DFT results

[DFT-HSE06] MgO (space group Fm-3m), Li on Mg's site: total magnetization for charge state q = +1 = 2 Bohr magnetons, total magnetization for charge state q = 0 = 1 Bohr magnetons, total magnetization for charge state q = -1 = 0 Bohr magnetons
[DFT-r2SCAN] CaMg2 (space group I4/mmm, #139): NN Mg–Mg separation = 3.09 Å, Ca–Mg nearest-neighbor distance = 3.46 Å
[DFT-r2SCAN] CaIrZnAl (space group Amm2, #38): plasma energy = 3.70 eV, root-mean-square Fermi velocity = 5.27 ×10⁵ m/s, product of resistivity and mean free path = 21.2 ×10⁻¹⁶ Ω m², lowest plasma frequency ω_p = 1.98 eV, largest intraband plasma frequency = 4.61 eV, best-axis ρλ = 13.7 ×10⁻¹⁶ Ω m²
[DFT-r2SCAN] GaAl3O6 (space group P2_1/m, #11): total magnetic moment per atom = 0.00 μ_B/atom
[DFT-HSE06] magnesium diarsenate (space group C2/m, #12), at p = 15 GPa: cell parameter a = 6.265 Å, unit-cell edge length b = 8.179 Å, c-axis lattice parameter = 4.659 Å, crystal density = 4.410 g/cm³, mean distance to the closest neighbouring atom = 1.712 Å, Mg-site bond length averaged over the 6 nearest neighbours = 2.029 Å [lab value: Mg2As2O7 (C2/m): a = 6.567, b = 8.524, c = 4.739 Å (X-ray diffraction, on the paper's own axes); Mg2As2O7 (thortveitite type, C2/m) at ambient pressure: density 3.982 g/cm³ (directly measured density)]
[DFT-r2SCAN] YCuIn4 (space group Cmcm): free-carrier plasma energy without interband screening = 4.63 eV, minimum unscreened ħω_p over polarizations = 4.35 eV, lowest plasmon energy ħω_pl = 12.06 eV, quasi-static Q_LSPR (−ε_1/ε_2) at 633 nm = 0.39, solar absorptance of an opaque sample = 30 %, luminous transmittance of a 10 nm thick film = 15 %
[optB88-vdW] SnGe7 (space group Pmm2): V/N = 26.0 Å³ per atom
[DFT-r2SCAN] CeCuSi (space group P6_3/mmc, #194): V/N = 20.5 Å³ per atom [lab value: volume 20.44 Å³/atom (diffraction)]
[DFT-PBEsol] GaAlBP3 (space group P3m1, #156), at p = 16 GPa: min. optical phonon freq. at Γ (imag. as negative) = 55.92 cm^-1, orientation-averaged phonon thermal conductivity at room temperature = 24.14 W m-1 K-1, phonon thermal conductivity κ_ph in the plane normal to c at room temperature = 30.14 W m-1 K-1, lattice thermal conductivity parallel to c (300 K) = 12.13 W m-1 K-1, mean phonon thermal conductivity κ_ph at room temperature, excluding phonon-isotope scattering = 24.68 W m-1 K-1
[r2SCAN+rVV10] Bi3AsTe3S3 (space group P1), temperature: 300: lattice contribution to the thermal conductivity at room temperature, maximized over direction (Boltzmann equation, r2SCAN functional) = 1.60 W m-1 K-1, average lattice thermal conductivity κ_L at room temperature without isotope scattering (Boltzmann transport equation, r2SCAN) = 1.18 W m-1 K-1, relative weight of four-phonon processes in the scattering of heat-conducting phonons at room temperature (r2SCAN Boltzmann transport) = 7.1 %, phonon mean free path at 50% cumulative lattice thermal conductivity at room temperature (BTE, r2SCAN) = 33.9 nm, lattice thermal conductivity along the a axis at room temperature from the Boltzmann transport equation with r2SCAN = 0.53 W m-1 K-1, lattice thermal conductivity along the b axis at room temperature (BTE, r2SCAN) = 1.54 W m-1 K-1
[r2SCAN+rVV10] Bi2Sn3Te2S4 (space group R-3m, #166): shear modulus G = 22.9 GPa, Young's modulus E = 57.5 GPa, Poisson's ratio = 0.26, crystal density = 6.32 g/cm³, K = 37.9 GPa, universal anisotropic index = 1.1
[DFT-PBEsol] ZnAgVO4 (space group I-4, #82): V/N = 14.9 Å³ per atom
[DFT-r2SCAN] CdRhPdZn (space group F-43m, #216), lattice fixed to that of MgRhPdZn: mean distance to the closest neighbouring atom = 2.642 Å, Cd-site bond length averaged over the 8 nearest neighbours = 2.642 Å
[HSE06 + SOC] BiCuOSe (space group P4/nmm): undoped conductivity σ along lattice vector a divided by scattering time τ at 600 K = 0.012 ×10¹⁸ per Ω m s, undoped conductivity σ along lattice vector a divided by scattering time τ at 900 K = 0.24 ×10¹⁸ per Ω m s, ratio of c-axis electrical conductivity to relaxation time at 600 K without doping = 0.0036 ×10¹⁸ per Ω m s, ratio of c-axis electrical conductivity to relaxation time at 900 K without doping = 0.055 ×10¹⁸ per Ω m s
[DFT-r2SCAN] Pd4Ga3 (space group R-3, #148): shear modulus G = 25.8 GPa, Young's modulus E = 73.2 GPa, Poisson's ratio = 0.42, crystal density = 10.1 g/cm³, K = 149 GPa, universal anisotropic index = 15
[r2SCAN+rVV10] sodium aluminum iodide (space group Pnma, #62): mean Bader charge on sodium atoms = 0.88 e, mean Bader charge on aluminum atoms = 2.19 e, mean Bader charge on iodine atoms = -0.77 e
[PET-MAD-S 1.6 (machine-learned potential)] CaPb4S5 (space group Immm, #71): ΔH_f = -1.05 eV per atom
[DFT-r2SCAN] Pt2SnO6 (space group Pnnm, #58): ΔH_f = -1.01 eV per atom
[DFT-HSE06] glassy InGaZnO (atomic ratio In:Ga:Zn:O = 14.3:14.3:14.3:57.1), nickel-for-indium substitution (NiIn), site average (remark: this method missed its lab check; a learned potential made the glass): unrelaxed charge transition level from E_VBM, +1 → 0 in the +1 geometry = 2.01 eV, E_C − E_t, vertical transition +1 → 0 = 0.72 eV, unrelaxed charge transition level from E_VBM, -1 → 0 in the -1 geometry = 0.32 eV, E_C − E_t, vertical transition -1 → 0 = 2.41 eV
[DFT-r2SCAN] RuAl3Ge2(001) surface (space group Pbcn, #60): E_surf = 1.37 J/m^2
[PET-MAD-S 1.6 (machine-learned potential)] NbZn (space group P4/mmm): ΔH_f = -0.13 eV per atom
[optB88-vdW] TiCo4Ag3 (space group I4/mmm, #139): DOS within ~0.2 eV of E_F = 1.145 states/eV per atom, spin polarization ratio near the Fermi energy = -63.87 %, largest local magnetic moment (spin contribution) = 1.296 Bohr magnetons
[MACE-MPA-0 (machine-learned potential)] MoB (space group I41/amd): min. optical phonon freq. at Γ (imag. as negative) = 144.6 cm^-1
[DFT-r2SCAN] Nb4NiP (space group P4/mcc, #124): plasma frequency = 3.0 eV, rms electron speed at E_F = 0.27 ×10⁶ m/s, sum of the spin-up and spin-down DOS at the Fermi energy = 0.75 per eV per atom, total e–ph coupling constant = 0.53, transport e-ph coupling strength (λ_tr) = 0.57, phonon energy at 50% of the integrated transport EPC strength λ_tr = 19 meV
[optB88-vdW] ZnCu2GeSe4 (space group I-4) (remark: doubtful: the gap is so narrow that the bands may be crossed or inverted): theoretical VBM–CBM gap = 0.12 eV [lab value: band gap 1.38 eV (powder, diffuse reflectance)]
[rMS-RPBEl] LaPtSn (space group P-6m2), -3.6% biaxial strain in the (11-20) plane: V/N = 23.9 Å³ per atom [lab value: unstrained LaPtSn (Pnma): volume 23.63 Å³/atom (diffraction)]
[DFT-r2SCAN] cubic boron nitride(110) surface (remark: about 0.6 eV more on a face of like energy): surface electron affinity (semilocal DFT) = 1.59 eV, E_vac − E_VBM (semilocal DFT) = 6.61 eV [lab value: BN (cubic, F-43m): surface electron affinity -0.3 eV]
[r2SCAN+U+rVV10] LiWBr6 (space group C2/m, #12): W–Br nearest-neighbor distance = 2.45 Å, Li–Br nearest-neighbor distance = 2.60 Å
[r2SCAN+D3(BJ)] Cu2VTeS3 (space group Cm, #8): crystal density = 4.381 g/cm³, mean distance to the closest neighbouring atom = 2.242 Å, cell parameter a = 7.534 Å, unit-cell edge length b = 7.849 Å, c-axis lattice parameter = 5.166 Å, ∠(a, c) of the conventional cell = 94.39 °
[DFT-HSE06] Gd3U2O10 (space group Cm, #8): largest sphere-integrated Gd moment magnitude = 6.89 Bohr magnetons, largest sphere-integrated U moment magnitude = 0.87 Bohr magnetons
[r2SCAN+rVV10] Nb2Se2ICl (space group Imm2, #44): energy above the convex hull = 33 meV/atom, E_coh per atom = 4.72 eV per atom, crystal density = 5.79 g/cm³, ΔH_f (incl. SOC) = -1.092 eV per atom
[DFT-r2SCAN] V3Mo2Ru (space group P4/mmm): magnitude of the Ru quadrupole coupling constant = 55.3 MHz, Ru NQR frequency ν_NQR (highest line) = 16.6 MHz